Calculations on the (11-20) surface of InAlPAs (space group R3m) (8.2 Å film) with DFT-HSE06 yield a computed smallest direct gap of 2.176 eV.

Calculations on TiIrSn (space group F-43m) with DFT-HSE06 yield a computed bandgap of 0.00 eV.

With an optimally tuned hybrid with spin-orbit coupling, we obtain for Zn2P2Se6 (zinc phosphorus triselenide) (space group P-31m) a computed bandgap of 2.27 eV.

Calculations on LiY2Ga (space group Fm-3m) with isotropic Eliashberg theory in PBEsol yield a superconducting critical temperature T_c from the isotropic Eliashberg equations of 0.0 K.

In the lab, unstrained KTaO3 (perovskite, Pm-3m) shows a band gap of 3.6 eV. Calculations on cubic potassium tantalate (under biaxial strain of -3.6% in the (001) plane, other dimensions fixed) with DFT-PBE yield a computed bandgap of 2.16 eV.

Calculations on a two-dimensional structure of Bi3SbSe3Te3 (space group Cm) (2-layer slab) with r²SCAN+D3(BJ) yield a cleavage energy E_cl of 0.31 J/m².

With r²SCAN+rVV10, we obtain for MgHgO2 (space group R-3m) a computed Kane energy E_P of the lowest direct interband transition of 0.03 eV.

With DFT-r2SCAN, we obtain for ordered Mg0.5Zn0.5SnO3 (space group R3) a formation energy of -2.03 eV atom⁻¹.

In the lab, unstrained GaP (F-43m) shows a hole mass of 0.5 m_e (298 K). Calculations on zinc-blende GaP (space group F-43m) (+0.8% biaxial strain in the (001) plane) with DFT-PBEsol yield a m_h* (harmonic average over directions) of 0.201 mₑ, a strain energy of 1.002 meV per atom and a direction-averaged in-plane stress σ_ip (positive for tension) of 1.103 GPa.

Calculations on TaAl (space group Pm-3m) with DFT-PBEsol yield a near-Fermi-level density of states (DOS, window half-width ≈ 0.2 eV) of 0.967 states/eV per atom, a mean Fermi velocity ⟨v_F⟩ of 4.347 10⁵ m/s and a relative total energy (C2/m phase taken as zero) of 203.8 meV per atom.

Calculations on Ge-doped Al32Ga16N48 under +1.3% strain with VASP (PBEsol, Makov-Payne) yield an energy depth of the (+/−) defect level of -0.331 eV, an effective correlation energy U of 0.758 eV and an energy for optical ionization of 1.26 eV.

As measured, AgBr (Fm-3m) has a volume of 24.04 Å³/atom (diffraction). With DFT-r2SCAN, we obtain for AgBr (silver bromide) (space group F-43m) a volume of 30.4 Å3/atom.

Calculations on Ir4SbTe7 (space group R3) with vdW-DF-cx yield a formation energy of -0.25 eV atom⁻¹.

Calculations on Ca2BN2 (space group I4/mmm) with DFT-r2SCAN yield a volume of 13.8 Å3/atom.

With DFT-r2SCAN, we obtain for KAsO3 (potassium metaarsenate) (space group Pbcm) a computed minimum vertical gap between the valence and conduction bands of 3.77 eV.

With DFT-HSE06, we obtain for AgP8I (space group P21/m) a computed minimum vertical gap between the valence and conduction bands of 0.90 eV.

Experiment gives unstrained Ta (Im-3m) a resistivity of 12.6 μΩ cm (273 K), a resistivity of 13.5 μΩ cm (bulk) and an electron–phonon coupling constant of 0.67 (by McMillan's formula, inverted McMillan formula from Tc and the Debye temperature). Calculations on bcc tantalum (-0.5% (001) biaxial strain) with DFT-r2SCAN yield a phonon-limited basal-plane resistivity at 300 K of 14.02 μΩ·cm, a phonon-limited resistivity along the c axis at 300 K of 14.27 μΩ·cm, an electron-phonon mass enhancement parameter λ of 1.016 and an electron MFP at 300 K of 3.404 nm.

Calculations on VGe3 (space group Pm-3n) with DFT-PBEsol yield an a-axis length of 5.019 Å.

With DFT-PBEsol, we obtain for MgCdTe2 (space group P-4m2) a lowest Γ-point phonon frequency excluding acoustic modes (imaginary reported as negative) of 41.50 cm^-1, a mean phonon thermal conductivity κ_ph at a temperature of 300 K of 5.187 W/(m·K), a lattice thermal conductivity perpendicular to the c axis at 300 K of 5.397 W/(m·K), a c-axis κ_lat at 300 K of 4.768 W/(m·K) and an average lattice thermal conductivity of the isotopically pure crystal at 300 K of 5.288 W/(m·K).

Calculations on MgGeN2 (magnesium germanium nitride) (space group R-3m) (+3% (0001) biaxial strain) with DFT-PBEsol yield a m_h* (harmonic average over directions) of 0.527 mₑ, a Hill shear modulus of 120.8 GPa, a Hill-averaged Young's modulus of 287.8 GPa, a C11 of 347.1 GPa and a C12 of 84.46 GPa.

Calculations on La2Os2Be5I (space group P-3m1) with r²SCAN+rVV10 yield a volume of 17.9 Å3/atom.

With DFT-PBEsol, we obtain for LaRuSi3 (space group I4mm) a c-axis resistivity scaling figure of merit (ρ_0λ) of 12.34 10⁻¹⁶ Ω m².

With r²SCAN+D3(BJ), we obtain for a two-dimensional structure of HfSSe (space group Cm) (1L nanosheet) a cleavage energy E_cl of 0.32 J/m².

Calculations on ordered AlP0.5As0.5 (space group P3m1) (+1.2% (11-20) biaxial strain) with DFT-PBEsol yield a lowest Γ-point phonon frequency excluding acoustic modes (imaginary reported as negative) of 85.11 cm^-1, a mean phonon thermal conductivity κ_ph at a temperature of 300 K of 44.52 W/(m·K), a lattice thermal conductivity perpendicular to the c axis at 300 K of 49.58 W/(m·K), a c-axis κ_lat at 300 K of 34.41 W/(m·K) and an average lattice thermal conductivity of the isotopically pure crystal at 300 K of 44.52 W/(m·K).

With DFT-r2SCAN, we obtain for NaPd (space group P-6m2) a density ρ of 6.27 g cm⁻³, a signed distance to the hull of all other phases (positive above) of 72 meV per atom, a cohesive energy (E_coh) of 2.65 eV atom⁻¹ and a density of states at the Fermi energy of 0.30 per eV per atom.

With CHGNet 0.3.0 (machine-learned potential), we obtain for TiBiFe2O6 (space group R3) a lowest Γ-point phonon frequency excluding acoustic modes (imaginary reported as negative) of 86.24 cm^-1.

Calculations on VTeCl6 (space group P-31m) with r²SCAN+U yield a volume of 29.3 Å3/atom.

Calculations on wurtzite CdS (space group P63mc) (at 6 GPa) with DFT-PBEsol yield a lowest Γ-point phonon frequency excluding acoustic modes (imaginary reported as negative) of 21.41 cm^-1.

Calculations on CsRbMnF6 (space group F-43m) with r²SCAN+U yield a computed bandgap of 4.01 eV.

Calculations on ZrNi4P2 (space group P42/mnm) with DFT-r2SCAN yield a formation energy of -0.85 eV atom⁻¹.

With PET-OMAD-S (machine-learned potential), we obtain for ordered Ga0.25Sc0.25Al0.5N (space group R-3m) a Hill shear modulus of 161.8 GPa, a Hill-averaged Young's modulus of 393.9 GPa, a C11 of 485.6 GPa, a C12 of 126.7 GPa, a C13 of 84.01 GPa and a C33 of 531.2 GPa.

Calculations on Pb2SnTiO6 (space group R3m) with DFT-HSE06 yield a computed largest energy gap near the Fermi level of 3.911 eV and a computed energy gap between occupied and unoccupied states of 3.911 eV.